{"compound": "tetragonal Ca₅Au₄Ga", "space_group": "P4/mmm, tetragonal", "method": "r2SCAN meta-GGA", "unscreened plasma energy of free electrons [eV]": 6.00, "least unscreened plasma energy over polarisations [eV]": 5.17, "lowest plasmon [eV]": 10.91, "plasmonic quality −ε1/ε2 at 633 nm": 1.5, "sunlight absorbed by an opaque piece [%]": 28, "daylight through a 10 nm film [%]": 57}
{"compound": "orthorhombic C₁₅H₉N", "space_group": "Fdd2, orthorhombic", "method": "r2SCAN+rVV10 shifted to the HSE06 gap", "refractive index at long wavelengths": 2.01, "electronic permittivity": 4.06, "refractive index at 589 nm": 2.18, "birefringence at long wavelengths": 1.021, "birefringence at 589 nm": 1.341, "onset of direct absorption at 1 per μm [eV]": 3.41}
{"compound": "tetragonal ZnIn₂SnP₄", "space_group": "I4̄, tetragonal", "system": "temperature: 600, bands: hse06, carriers: holes, doping: 19", "method": "AMSET without the carriers' screening of phonons (r2SCAN's bands fitted to HSE06's, with spin-orbit coupling)", "mobility of holes at 600 K by AMSET [cm²/(V s)]": 66, "mobility of holes at 600 K by AMSET along the second-best axis [cm²/(V s)]": 65, "share of polar phonons in the pure crystal's scattering of holes at 600 K [%]": 89, "rate at which polar phonons scatter holes in the pure crystal at 600 K [per ps]": 47.0, "mobility with 10¹⁹ holes per cm³ at 600 K by AMSET [cm²/(V s)]": 46, "conductivity with 10¹⁹ holes per cm³ at 600 K by AMSET [S/cm]": 74}
{"compound": "tetragonal BaPr₂MnS₅", "space_group": "I4/mcm, tetragonal", "method": "r2SCAN meta-GGA", "highest mode slope [cm-1/GPa]": 7.6, "highest mode Gruneisen parameter": 1.22, "least Gruneisen parameter of modes from 50 cm-1": 0.48, "bulk modulus [GPa]": 62}
{"compound": "orthorhombic CdGeN₂", "space_group": "Pna2₁, orthorhombic", "method": "HSE06 hybrid DFT", "electronic permittivity": 5.62, "refractive index": 2.37, "birefringence": 0.037, "reflectance below the gap": 0.165, "electronic polarisability [Å³ per formula unit]": 7.59}
{"compound": "tetragonal Sc₂WRu₅B₂", "space_group": "P4/mbm, tetragonal", "method": "r2SCAN meta-GGA", "resistivity times mean free path along worst axis [×10⁻¹⁶ Ω m²]": 22.6}
{"compound": "monoclinic HfO₂", "system": "complex formed by Y substituting for Hf and C substituting for O", "method": "HSE06 hybrid DFT", "metastable transition level above valence band (+4/+3) [eV]": 1.77, "metastable transition level below conduction band (+4/+3) [eV]": 3.91, "metastable transition level above valence band (+2/+1) [eV]": 3.28, "metastable transition level below conduction band (+2/+1) [eV]": 2.41, "metastable transition level above valence band (+1/0) [eV]": 2.95, "metastable transition level below conduction band (+1/0) [eV]": 2.73}
{"compound": "SrPtSn4", "space_group": "Cmcm", "method": "r2SCAN meta-GGA", "interband ε2 (0.5 eV)": 107, "interband ε2 (0.75 eV)": 61, "interband ε2 (1 eV)": 43, "interband ε2 (1.25 eV)": 32, "interband ε2 (1.5 eV)": 29, "interband ε2 (2 eV)": 21}
{"compound": "rhombohedral Al₂(SeO₄)₃", "space_group": "R3̄, rhombohedral", "method": "HSE06 hybrid DFT", "theoretical band gap [eV]": 5.69}
{"compound": "orthorhombic La₄Se₃O₄", "space_group": "Amm2, orthorhombic", "expt.": "band gap 1.89 eV (diffuse reflectance)", "method": "HISS", "theoretical band gap [eV]": 2.35}
{"compound": "O-W glass (25 at.% W, balance O)", "system": "P substituting for O", "method": "HSE06 hybrid DFT", "remark": "this method missed its lab check; a learned potential made the glass; only 2 of 6 sites gave a value", "standard deviation over sites of the vertical level above valence band (charge 0 to +1) [eV]": 1.18}
{"compound": "orthorhombic BaLaCoO₄", "space_group": "P2₁2₁2₁, orthorhombic", "method": "r2SCAN+U", "nearest neighbours (Co–O) [Å]": 1.84, "nearest neighbours (La–O) [Å]": 2.36, "nearest neighbours (Ba–O) [Å]": 2.64}